Computed values

Task: estimate the DFT-r2SCAN result for Fe5TaTi4 (P4/mmm).
Answer: formation energy -0.18 eV per atom

Q: What does DFT-r2SCAN give for Pt4Sr2Zn5 (Fmmm)?
A: The formation energy is -0.67 eV per atom.

Q: What does r²SCAN+SOC give for BaSr2Mg2As4 (C2/m)?
A: The formation energy is -1.17 eV per atom.

Q: What does DFT-PBEsol give for hexagonal ditantalum nitride (P-31m)?
A: The formation energy is -1.05 eV per atom.
Experimentally, it has a formation enthalpy of -270.7 kJ/mol (298.15 K, combustion bomb calorimetry).

Task: estimate the DFT-r2SCAN result for Al3Rh5 (Cmmm).
Answer: formation energy -0.79 eV per atom

Q: What does DFT-r2SCAN give for NiRh2Sb (Pmmn)?
A: The formation energy is -0.23 eV per atom.

Q: What does r²SCAN+rVV10 give for Br2ErSe2Tb (Pmm2)?
A: The formation energy is -2.17 eV per atom.

Task: estimate the r²SCAN+rVV10 result for FGaS (Pmn21).
Answer: formation energy -1.62 eV per atom